formula	symmetry	experiment	functional	result
Ba₂Bi₄GeS₁₀	P4₂/mbc, #135	-	r²SCAN	electronic permittivity 7.43
INZr	C2/c, #15	-	r²SCAN	electronic permittivity 5.70
cristobalite-like BO₄P	-	electronic permittivity = 2.7 (tetragonal I-4, single crystal, in the basal plane, 300 K, FTIR reflectivity)	r²SCAN	electronic permittivity 2.56
F₆Rb₂Ti	P6₃mc, #186	-	r²SCAN	electronic permittivity 2.20; lowest optical vibration at Γ 49 cm⁻¹; highest vibration at Γ, with the longitudinal shift 655 cm⁻¹